First-principles data

In experiments on Ni7UO16B4 (Pnnm), the volume is 9.52 Å³/atom (diffraction). Within r2SCAN+U, Ni7UO16B4 [#58] is found to have an average volume per atom of 9.6 Å³ per atom.
Within r2SCAN+D3(BJ), Ag2TeCl6 [#148] (-0.5% biaxial strain in the (11-20) plane) is found to have an average volume per atom of 24.8 Å³ per atom.
Within r2SCAN+rVV10, CsAgCu2S2 [C2/m] is found to have an average volume per atom of 27.3 Å³ per atom.
RbH3P2O6 [#2] was studied in r²SCAN, where its average volume per atom equals 13.3 Å³ per atom.